Simulation summary

- tuite (Ca3P2O8): HSE06 calculated least direct gap 7.48 eV, calculated band gap with spin-orbit coupling 7.47 eV
- Sm2CN2O2 [P-3m1, no. 164]: PET-OMat-S (machine-learned potential) volume 15.2 Å³/atom
- SnB2O3F2 [P31m, no. 157], vacancy on the Sn sublattice (V_Sn), in the growth that favours it most: r²SCAN+rVV10 with HSE06 band edges (remark: further charges may be stable) formation energy with Fermi level at valence band top (charge -1) 4.18 eV, formation energy with Fermi level at valence band top (charge -2) 5.34 eV
- Ru6Cu3Sb8 [P-3m1]: r2SCAN field gradient Vzz (Cu) -5.37 ×10²¹ V/m², field gradient's asymmetry (Cu) 0.29, quadrupole coupling size (Cu) 28.6 MHz, highest NQR line (Cu) 14.5 MHz
- Pd6VTe [P4/mmm, no. 123]: r2SCAN states at the Fermi level per eV per atom of its element (V 3d) 1.55, states at the Fermi level per eV per atom of its element (Pd 4d) 0.48, states at the Fermi level per eV per atom of its element (Te 5s) 0.032, states at the Fermi level per eV per atom of its element (Te 5p) 0.96
- In2NiDy [Cmcm, no. 63]: r2SCAN elastic constant (C44) 56.8 GPa, elastic constant (C55) 83.3 GPa, elastic constant (C66) 37.8 GPa
- orthoferrite FeSmO3 [Pnma, no. 62]: HSE06 (remark: 4f moments left out) sizes of the largest moments within atomic spheres (Fe) 3.98 μB [experiment: ordered moment 3.692 μB (single crystal, for Fe, single-crystal neutron diffraction at 300 K)]
- LaYRh4Sn2 [P-6m2]: r2SCAN formation energy -0.77 eV/atom
- tetragonal AlGaAs2(001) [zincblende (100)]/tetragonal zinc tin phosphide (100) heterojunction, lattice match 2: r²SCAN+rVV10 with HSE06 band edges (remark: not checked against measurements) valence offset (film less substrate) 0.09 eV, conduction offset (film less substrate) 0.12 eV
- AuCu2F8 [P-1, no. 2]: r²SCAN+rVV10 elastic constant (C44) 9.3 GPa, elastic constant (C55) 26.6 GPa, elastic constant (C66) 7.8 GPa, elastic constant (C14) -1.5 GPa, elastic constant (C15) -11.9 GPa, elastic constant (C16) 4.2 GPa
- AuVTi2N [P4/mmm, no. 123]: r2SCAN volume 13.6 Å³/atom
- AlNaGeSe3 [P21/m, no. 11]: r²SCAN+rVV10 electron mass within layers 0.31 m_e, electron density of states mass 0.90 m_e, effective density of conduction states at 300 K 2.1e+19 per cm³, distance to the next conduction band 0.77 eV, hole mass 0.86 m_e, hole mass within layers 0.61 m_e